1. Zr3Ti3GeSi2 [P31m], Hf_Ti, 1 in 9: r2SCAN lattice constant a 7.103 Å, lattice constant c 3.702 Å, mean distance from the doped site to its 12 nearest neighbours 2.978 Å, change in volume per atom 1.098 %
2. Y6RhTe2 [P31m], S_Te, 1 in 6: r2SCAN lattice constant a 8.309 Å, lattice constant c 3.989 Å, mean distance from the doped site to its 9 nearest neighbours 3.148 Å, change in volume per atom -1.933 %
3. cobalt diphosphide (CoP2) [P2_1/c]: BEEF-vdW lattice constant a 5.558 Å, lattice constant b 5.563 Å, lattice constant c 5.627 Å, cell angle β 114.45 degrees; vs measured: a = 5.55, b = 5.54, c = 5.61 Å (powder, on the paper's own axes)
4. Sn2Ge5Se7 [R-3m], -3% biaxial strain in the (0001) plane: r2SCAN lattice constant a 3.923 Å, lattice constant c 71.70 Å, density 6.013 g/cm³, mean distance to the nearest neighbour 2.819 Å, shortest distance from Ge to its first shell of neighbours 2.778 Å, longest distance from Ge to its first shell of neighbours 2.800 Å
5. GaAlAsSb [P3m1], at 8 GPa: r2SCAN lattice constant a 4.023 Å, lattice constant c 6.660 Å, density 5.218 g/cm³, mean distance to the nearest neighbour 2.433 Å, shortest distance from Al to its first shell of neighbours 2.426 Å, longest distance from Al to its first shell of neighbours 2.589 Å
6. Y3ScO [Pm-3m]: r2SCAN lattice constant a 4.875 Å, density 4.696 g/cm³, mean distance to the nearest neighbour 2.639 Å, mean distance from Sc to its 12 nearest neighbours 3.447 Å
7. Mg2Cd3S3Te2 [R3m], -1.6% uniaxial strain along [11-20]: HSE06 lattice constant a 4.305 Å, lattice constant c 53.14 Å, density 4.357 g/cm³, mean distance to the nearest neighbour 2.568 Å, shortest distance from S to its first shell of neighbours 2.447 Å, longest distance from S to its first shell of neighbours 2.597 Å
8. Au7Ag5 [C2/m], Pb_Ag (next to 5 Ag and 7 Au), 1 in 15: r2SCAN lattice constant a 5.088 Å, lattice constant b 8.782 Å, lattice constant c 9.637 Å, mean distance from the doped site to its 12 nearest neighbours 2.983 Å, change in volume per atom 1.665 %
9. TiTa2Ge6 [C222]: r2SCAN lattice constant a 4.936 Å, lattice constant b 8.574 Å, lattice constant c 6.762 Å, density 9.813 g/cm³, mean distance to the nearest neighbour 2.655 Å, mean distance from Ta to its 10 nearest neighbours 2.786 Å
10. Sb2S3, sheet, -0.8% uniaxial strain along a shortest lattice vector: r2SCAN lattice constant a 3.776 Å, lattice constant b 11.43 Å, mean distance to the nearest neighbour 2.484 Å, height between the outermost atoms 4.777 Å, shortest distance from S to its first shell of neighbours 2.425 Å, longest distance from S to its first shell of neighbours 2.656 Å
11. HfMnIr2Co2Al2 [P-4m2]: PBEsol lattice constant a 4.200 Å, lattice constant c 6.094 Å, density 12.20 g/cm³, mean distance to the nearest neighbour 2.569 Å
12. BaMgAl [I4/mmm], -1% uniaxial strain along [110]: r2SCAN lattice constant a 4.848 Å, lattice constant c 16.29 Å, density 3.274 g/cm³, mean distance to the nearest neighbour 3.133 Å, shortest distance from Ba to its first shell of neighbours 3.636 Å, longest distance from Ba to its first shell of neighbours 4.255 Å
13. triclinic CaGe2O5: r2SCAN lattice constant a 5.421 Å, lattice constant b 5.537 Å, lattice constant c 6.881 Å, density 4.848 g/cm³, mean distance to the nearest neighbour 1.837 Å, mean distance from Ca to its 8 nearest neighbours 2.482 Å; vs measured: c = 6.862 Å (powder X-ray diffraction, on the paper's own axes); CaGe2O5 (phase not stated): density 4.86 g/cm³
14. vaesite (nickel disulfide): r²SCAN+D4 lattice constant a 5.667 Å; vs measured: a = 5.687 Å
15. SnSi3Ge6 [Cm]: HSE06 lattice constant a 20.90 Å, lattice constant b 4.025 Å, lattice constant c 5.698 Å, density 4.597 g/cm³, mean distance to the nearest neighbour 2.421 Å, β of the conventional cell 105.7 °
16. KAuTe [P63/mmc], Sb substituting for Te, 1 in 8: r2SCAN lattice constant a 4.686 Å, lattice constant c 9.949 Å, mean distance from the doped site to its 3 nearest neighbours 2.630 Å, change in volume per atom 0.421 %
17. RhNi3 [Pm-3m]: PBEsol lattice constant a 3.563 Å, density 10.24 g/cm³, mean distance to the nearest neighbour 2.519 Å, shortest distance between two atoms 2.519 Å
18. Zr2Si2TeSe [P4mm]: r2SCAN lattice constant a 3.627 Å, lattice constant c 9.637 Å, density 5.832 g/cm³, mean distance to the nearest neighbour 2.734 Å, mean distance from Si to its 8 nearest neighbours 2.687 Å
19. rock-salt indium(III) arsenide [Fm-3m]: r2SCAN lattice constant a 5.687 Å, density 6.852 g/cm³, mean distance to the nearest neighbour 2.843 Å, mean distance from As to its 6 nearest neighbours 2.843 Å; vs measured: InAs (zincblende, F-43m): density 5.7 g/cm³ (298 K)
20. NaBa3RuO6 [R-3c], Fe_Ru, 1 in 4: HSE06 (remark: not the ground state) lattice constant a 10.08 Å, lattice constant c 11.85 Å, mean distance from the doped site to its 6 nearest neighbours 1.898 Å, change in volume per atom -0.865 %
21. CaYZn10 [Pmmm], Hg substituting for Zn (site 2 of 5), 1 in 20: r2SCAN lattice constant a 4.177 Å, lattice constant b 5.276 Å, lattice constant c 9.380 Å, mean distance from the doped site to its 8 nearest neighbours 2.756 Å, change in volume per atom 2.214 %
22. HfNi6Ge6 [P6/mmm], -1.5% biaxial strain in the (0001) plane: r2SCAN lattice constant a 4.992 Å, lattice constant c 7.784 Å, density 9.552 g/cm³, mean distance to the nearest neighbour 2.449 Å, shortest distance from Ni to its first shell of neighbours 2.420 Å, longest distance from Ni to its first shell of neighbours 2.593 Å
23. β-sulfate of potash: HSE06 lattice constant a 7.524 Å, lattice constant b 5.824 Å, lattice constant c 10.169 Å; vs measured: a = 7.423, b = 5.722, c = 10 Å (50 K, diffraction, on the paper's own axes)
24. Y2C3N6 [R-3c], +1.2% biaxial strain in the (0001) plane: HSE06 lattice constant a 6.536 Å, lattice constant c 29.44 Å, density 2.725 g/cm³, mean distance to the nearest neighbour 1.425 Å, shortest distance from Y to its first shell of neighbours 2.343 Å, longest distance from Y to its first shell of neighbours 2.395 Å
25. Si5CGe4 [I-4m2]: r2SCAN lattice constant a 3.747 Å, lattice constant c 26.69 Å, density 3.927 g/cm³, mean distance to the nearest neighbour 2.280 Å, shortest distance from C to its first shell of neighbours 2.111 Å, longest distance from C to its first shell of neighbours 2.111 Å
26. C14 zirconium dialuminide: r²SCANh lattice constant a 5.278 Å, lattice constant c 8.717 Å; vs measured: a = 5.282, c = 8.748 Å (Zn2Mg type)
27. Ca3AlGa2Si2NbO14 [C2], +0.5% uniaxial strain along [100]: r2SCAN lattice constant a 14.06 Å, lattice constant b 8.047 Å, lattice constant c 4.951 Å, density 3.912 g/cm³, mean distance to the nearest neighbour 1.807 Å, shortest distance from Ga to its first shell of neighbours 1.830 Å
28. PtPd2 [P-3m1], +3% biaxial strain in the (0001) plane: r2SCAN lattice constant a 2.844 Å, lattice constant c 6.610 Å, density 14.63 g/cm³, mean distance to the nearest neighbour 2.740 Å, shortest distance from Pd to its first shell of neighbours 2.732 Å, longest distance from Pd to its first shell of neighbours 2.844 Å
29. HfNi2Ru4Zn [Amm2], -2.25% biaxial strain in the (001) plane: r2SCAN lattice constant a 4.205 Å, lattice constant b 5.330 Å, lattice constant c 9.575 Å, density 11.85 g/cm³, mean distance to the nearest neighbour 2.527 Å, shortest distance from Hf to its first shell of neighbours 2.592 Å
30. Ba3IrO6 [C2/m], -2.4% biaxial strain in the (010) plane: HSE06 lattice constant a 10.22 Å, lattice constant b 6.231 Å, lattice constant c 6.147 Å, density 7.109 g/cm³, mean distance to the nearest neighbour 2.132 Å, shortest distance from Ir to its first shell of neighbours 1.913 Å
31. 3R-NbS2 [R3m], +0.5% biaxial strain in the (0001) plane: r²SCAN+D3(BJ) lattice constant a 3.349 Å, lattice constant c 18.16 Å, density 4.436 g/cm³, mean distance to the nearest neighbour 2.476 Å, shortest distance from Nb to its first shell of neighbours 2.475 Å, longest distance from Nb to its first shell of neighbours 2.479 Å; vs measured: unstrained NbS2 (rhombohedral, R3m): a = 3.33, c = 17.91 Å, density 4.4 g/cm³ (298 K)
32. SrCaNI [P6_3mc]: HSE06 lattice constant a 3.900 Å, lattice constant c 15.09 Å, density 4.488 g/cm³, mean distance to the nearest neighbour 2.753 Å